DFT results

α-Y2Si2O7 in #2, uniaxial [001] strain of +1% | r²SCAN | volume per atom: 12.0 A^3/atom; vs experiment: unstrained Y2Si2O7 (P-1): volume 11.89 Å³/atom (diffraction)
orthorhombic FeRhNi4 in #38 | SCAN | average DOS within approximately ±0.2 eV of the Fermi level: 0.664 states/eV per atom | spin polarization P close to the Fermi level: -63.51 % | largest single-site spin moment (m_max): 3.143 Bohr magnetons
monoclinic InGaZnO4 in #10, nitrogen incorporated on the oxygen sublattice neighboring a vacancy on the indium sublattice, long-range-ordered alloy | HSE06 (remark: N_O–v_In(+4) may not be converged; N_O(+5) may not be converged; the host may rearrange around v_In(0)) | Eb for Fermi level at the valence band maximum (> 0 is attractive): 5.27 eV
PbZr0.5Ti0.5O3–SrSnO3 heterointerface grown on BaSnO3(001) | a dielectric-dependent hybrid with spin–orbit coupling | ΔEv (PbZr0.5Ti0.5O3 relative to SrSnO3): 1.38 eV | computed band gap Eg of PbZr0.5Ti0.5O3: 3.09 eV | computed band gap Eg of SrSnO3: 3.93 eV